With r²SCAN, we obtain for the 193Ir Mössbauer effect in V2RhIr3 (Cmmm) a ⟨δ⟩ relative to Ir metal of 1.01 mm/s.
Calculations on Na2CoGeO4 (Pmn2_1) with r2SCAN+U yield an average volume per atom of 13 Å3/atom. In experiments on Na2CoGeO4 (Pc), the volume is 13.38 Å³/atom (diffraction).
Calculations on Ba2YInSe5 (Cmc21) with strained cells' stresses (r2SCAN) yield an AMSET input longitudinal modulus of 66 GPa.
Calculations on C14 LuMg2 (P63/mmc) with r²SCAN yield an average volume per atom of 25 Å3/atom.